Laboratory data

[experimental] ZrSiO4 (zircon, tetragonal, I41/amd, 24 atoms per cell): unit-cell volume = 260.8 Å³
[experimental] Nb6C5 (C2/m, Z = 2, diffraction): unit-cell volume = 263.9 Å³
[experimental] Pt (Fm-3m, 4 atoms per cell, 291 K, X-ray diffraction): unit-cell volume = 60.42 Å³
[experimental] Fe2NiO4 (spinel, Fd-3m, 56 atoms per cell): unit-cell volume = 584.3 Å³
[experimental] CuB2P2H6O12 (Pbca, 92 atoms per cell, 193 K, diffraction): unit-cell volume = 879.4 Å³
[experimental] ErGeAu (P63mc, 6 atoms per cell, single crystal, 295 K, single-crystal X-ray diffraction): unit-cell volume = 120.7 Å³
[experimental] C4H6S4Tc (C2/m, Z = 4, 293 K, diffraction): unit-cell volume = 844.2 Å³